First-principles data

DFT-r2SCAN predicts that BaBe4O5 (Pmn21) has a mean atomic volume of 11.3 Å³/atom.
DFT-r2SCAN predicts that Rb2RhH5 (P42nm) has a mean atomic volume of 20.2 Å³/atom.
DFT-r2SCAN predicts that Hg6Si3Te11 (P1) has a mean atomic volume of 34.4 Å³/atom.
r2SCAN+rVV10 predicts that RbSnIBr2 (P4/mbm) has a mean atomic volume of 38.7 Å³/atom.
DFT-r2SCAN gives Li6NiZn2Si3 (I-4m2) a mean atomic volume of 12.7 Å³/atom.
PET-OMat-S (machine-learned potential) predicts that W6Ta (P-1) has a mean atomic volume of 16.4 Å³/atom.
In the lab, unstrained TiCu (P4/nmm) shows a volume of 14.22 Å³/atom (diffraction). EAM (force field) predicts that γ-TiCu (P4/nmm) (under biaxial strain of -3.6% in the (110) plane) has a mean atomic volume of 14.1 Å³/atom.
DFT-PBEsol predicts that Nb2MoCN2 (P3m1) has a mean atomic volume of 10.5 Å³/atom.
Experimentally, KH (Fm-3m) has a volume of 23.15 Å³/atom (diffraction). DFT-PBE predicts that KH (Fm-3m) has a mean atomic volume of 23.2 Å³/atom.
DFT-r2SCAN gives GdZr4N5 (P4/nmm) a mean atomic volume of 12.7 Å³/atom.
DFT-r2SCAN predicts that Ti2Pd2Pb (P4/mbm) has a mean atomic volume of 17.6 Å³/atom.
DFT-r2SCAN gives TaZrC2 (P-6m2) a mean atomic volume of 12.4 Å³/atom.